DFT results

With r2SCAN+rVV10, we obtain for Tl2TeAt4 (I4/mmm) a V/N of 43.3 Å^3/atom. With r2SCAN+rVV10, we obtain for LaH₂I (R3̄m, No. 166) a V/N of 20.7 Å^3/atom. Calculations on Al₂B₂As₃P (Pm, No. 6) with PET-OMat-S (machine-learned potential) yield a V/N of 17.7 Å^3/atom. With r²SCAN, we obtain for NiCo2Ga3 (P4/mmm) a V/N of 11.7 Å^3/atom. Calculations on Ge₅Te₄I (I4/mmm, No. 139) with r2SCAN+rVV10 yield a V/N of 26.9 Å^3/atom. Calculations on NiMn2Te6 (P-31m) with r2SCAN+rVV10 yield a V/N of 25.3 Å^3/atom. With r2SCAN+rVV10, we obtain for cinnabar-type HgSe (P3₂21, No. 154) a V/N of 26.1 Å^3/atom. Measurements on HgSe (F-43m) find a volume of 27.98 Å³/atom (diffraction). With PBEsol, we obtain for RuCoNi₂Si₈ (R3̄m, No. 166) (at 6 gigapascals) a V/N of 12.8 Å^3/atom. With r²SCAN, we obtain for ScRu₂Sn₂ (Pmmn, No. 59) a V/N of 19.1 Å^3/atom. Calculations on Ca2PF (Pmmn) with MACE-MPA-0 (machine-learned potential) yield a V/N of 21.5 Å^3/atom. With r²SCAN, we obtain for NiPt₁₂Cu₃ (P4/mmm, No. 123) a V/N of 14.4 Å^3/atom. With HSE06, we obtain for w-InN a V/N of 15.4 Å^3/atom. As measured, InN (P63mc) has a volume of 15.39 Å³/atom (diffraction). With r²SCAN, we obtain for K2AgPbF8 (P-1) a V/N of 17.7 Å^3/atom. With r²SCAN, we obtain for Sr₂Ni₅Si₄ (C2/m, No. 12) a V/N of 16.8 Å^3/atom. Calculations on SrAu₂SnSe₄ (I222, No. 23) (at 2 gigapascals) with r²SCAN yield a V/N of 26.9 Å^3/atom. Calculations on Ta₄Al₂CN (P3̄m1, No. 164) with PBEsol yield a V/N of 13.9 Å^3/atom.